Calculated properties

We ran r²SCAN on Pt2Sr3Zn3 (Cmcm) and found that its formation energy per atom is -0.64 eV/atom.
When AuPdSn4 (P21/c) is calculated with r²SCAN, the hyperbolic bandwidth is 0.00 eV and the avg. Im ε_inter for λ from 800 to 2500 nm is 54.
When Ag2SiF6 (silver fluorosilicate) (P-3m1) is calculated with G0W0 with spin-orbit coupling, the calculated bandgap is 6.02 eV.
We ran r²SCAN on Cu2S2Se2SiZn (P1) (temperature: 300) and found that its c-axis lattice thermal conductivity at room temperature from the Boltzmann transport equation with r2SCAN is 5.02 W/(m·K).
When AlP3Rb6 (P21/m) is calculated with r²SCAN+rVV10, the hole effective mass at 6° from the normal to the ab plane is 1.4 m0, the hole eff. mass (b direction) is 2.4 m0 and the hole eff. mass (6° from a) is 2.9 m0.
We ran r²SCAN on AuCa2Ge3Pt4 (P-4m2) and found that its resistivity–mean free path product along the worst axis is 28.8 ×10⁻¹⁶ Ω m².
We ran r²SCAN on C4NbZr3 (Cmmm) and found that its Im ε_inter at ħω = 0.5 eV is 10, its Im ε_inter at ħω = 0.75 eV is 7.9, its Im ε_inter at ħω = 1 eV is 6.5, its Im ε_inter at ħω = 1.25 eV is 6.1, its Im ε_inter at ħω = 1.5 eV is 6.7 and its Im ε_inter at ħω = 2 eV is 12.
When cubic STO (Pm-3m) ((111) in-plane biaxial strain of -2.4%) is calculated with optB88-vdW, the calculated bandgap is 1.76 eV. When unstrained SrTiO3 (perovskite, Pm-3m) is measured, the band gap is 3.3 eV.
When Ba2IrO4 (I4/mmm) (+2% biaxial strain in the (001) plane) is calculated with HISS+SOC, the mean atomic volume is 15.5 Å³/atom.
When Mn2NbZr (P4/mmm) is calculated with r²SCAN, the net magnetization is 0.98 Bohr magnetons per atom.
We ran r²SCAN on Ba2Ge3InPt4 (P-4m2) and found that its principal EFG component Vzz at the Ba site is 2.60 ×10²¹ V/m², its Ba quadrupolar asymmetry parameter ηQ is 0.86, its magnitude of the Ba quadrupole coupling constant is 14.9 MHz, its highest Ba NQR frequency is 8.28 MHz and its In quadrupolar asymmetry parameter ηQ is 0.00.
When AuAlTe2 (P42/m) is calculated with r²SCAN+rVV10, the energy above the convex hull is 64 meV/atom, the cohesion energy is 3.43 eV/atom, the mass per unit volume is 5.99 g/cm³ and the formation energy E_f calculated with spin–orbit coupling (SOC) is -0.261 eV/atom.
We ran r²SCAN+rVV10 on Pm-3m SrHg(100) on I-4 InPS4(100) (remark: this method failed a lab check: work of separation) and found that its work of separation is 2.02 J m-2.
We ran r²SCAN+rVV10 on K3Cr2HfSe6 (C2/m) and found that its ωp is 0.93 eV, its rms Fermi velocity ⟨v_F²⟩^(1/2) is 1.29 ×10⁵ m/s, its ρλ is 79.7 ×10⁻¹⁶ Ω m², its smallest intraband plasma frequency is 0.52 eV, its largest principal value of ωp is 1.16 eV and its product of bulk resistivity and mean free path (ρ0λ) along the optimal axis is 54.5 ×10⁻¹⁶ Ω m².
We ran r²SCAN on VCr2Ir3 (Cmmm) and found that its optical reflectivity R at 450 nm is 64 %, its optical reflectivity R at 550 nm is 64 %, its optical reflectivity R at 633 nm is 64 % and its optical reflectivity R at 650 nm is 63 %.
When Si vacancy in MgSiAsP (Cc) (in the growth that favours it most) is calculated with r²SCAN with HSE06 band edges (remark: further charges may be stable), the midgap formation energy is 2.50 eV.
We ran HSE06 on ZnMoN2 (P63/mmc) (+1.5% biaxial strain in the (10-10) plane, other dimensions held) and found that its calculated bandgap is 0.78 eV.
We ran B3LYP on C4H16Cl6N2Pt (Immm) (-1.6% uniaxial strain along [100]) and found that its calculated bandgap is 3.90 eV.
We ran HSE06 on Rb4Re6S13 (C2/c) and found that its calculated bandgap is 2.18 eV.
When AgNbPd6(110) (Cmmm) is calculated with r²SCAN, the surface energy γ is 1.50 J m-2.
We ran PET-OMat-S (machine-learned potential) on Al3P2As (I-4m2) and found that its frequency of the lowest Γ-point optical mode (negative values denote imaginary frequencies) is 103.2 cm-1, its κl,avg (300 K) is 44.69 W/(m·K), its lattice thermal conductivity perpendicular to the c axis at room temperature is 50.78 W/(m·K) and its directionally averaged lattice thermal conductivity at room temperature without isotope scattering is 44.69 W/(m·K).
We ran r²SCAN on K2NdP5O15 (Cc) and found that its electron–LO-phonon coupling constant αe is 3.73, its stabilisation energy of the electron polaron is 180 meV, its electron polaron mass is 1.3 m0 and its averaged LO-phonon energy ELO is 46 meV.
We ran r²SCAN+rVV10 on a random solid solution of Bi1.5Sb0.5Se3 (Pnma) and found that its mean atomic volume is 28.3 Å³/atom.
We ran MS0 on the (11-20) surface of BaSrPBr (R3m) (4.5 Å film) (remark: doubtful: it includes the strain energy of another functional's geometry) and found that its surface energy γ is 0.53 J m-2.
We ran r²SCAN on Ru3Ta (I4/mmm) and found that its ΔSC is 0.89 meV, its relative variation of the superconducting energy gap Δ is 58 %, its London magnetic penetration depth is 43 nm, its coherence length is 63 nm, its γ (with electron-phonon mass enhancement) is 16 mJ/(K² mol of formula units) and its density of states at the Fermi level for both spins is 0.96 per eV per atom.
We ran r²SCAN on H4K2Mg (I4/mmm) and found that its specific heat at constant volume at 298 K is 0.990 J/(g K).
When AlCa2IrO6 (C2/m) is calculated with r²SCAN, the reflectance at 589 nm is 23.62 %, the index of refraction at 589 nm is 2.170, the k at 589 nm is 1.147, the index of refraction at 193 nm is 1.768 and the k at 193 nm is 0.846.
We ran r²SCAN+U on CaF6Li2Ni (R3) and found that its Ni 3d orbital occupancy per atom is 8.1, its occupied Ni 3d band center relative to the valence band maximum is -1.35 eV, its F 2p orbital occupancy per atom is 5.8 and its occupied F 2p band center relative to the valence band maximum is -2.52 eV.
When the interface of Cd0.5625Zn0.4375Se with Cd0.4375Mg0.5625S0.625Se0.0625Te0.3125 (substrate: InP(001)) is calculated with HSE06+SOC, the CBO (Cd0.4375Mg0.5625S0.625Se0.0625Te0.3125 relative to Cd0.5625Zn0.4375Se) is 0.475 eV, the VBO (Cd0.5625Zn0.4375Se relative to Cd0.4375Mg0.5625S0.625Se0.0625Te0.3125) is -0.00458 eV, the calculated bandgap of Cd0.5625Zn0.4375Se is 1.68 eV and the calculated bandgap of Cd0.4375Mg0.5625S0.625Se0.0625Te0.3125 is 2.15 eV.
When a tantalum vacancy defect in Ba3NaO6Ta (R-3c) is calculated with r²SCAN with HSE06 band edges (remark: further charges may be stable), the ε(2+/+) − Ev is 1.22 eV, the Ec − ε(2+/+) is 3.70 eV, the ε(+/0) − Ev is 1.29 eV, the Ec − ε(+/0) is 3.64 eV, the ε(0/-) − Ev is 1.58 eV and the Ec − ε(0/-) is 3.34 eV.
We ran r²SCAN on C3Hf8N4 (C2/m) and found that its elastic stiffness C11 is 504 GPa, its elastic stiffness C12 is 120 GPa, its elastic stiffness C13 is 122 GPa, its elastic stiffness C22 is 492 GPa, its elastic stiffness C23 is 120 GPa and its elastic stiffness C33 is 490 GPa.
We ran PBEsol on Cu2MgY (P63/mmc) (under 20 GPa) and found that its mean atomic volume is 15.1 Å³/atom.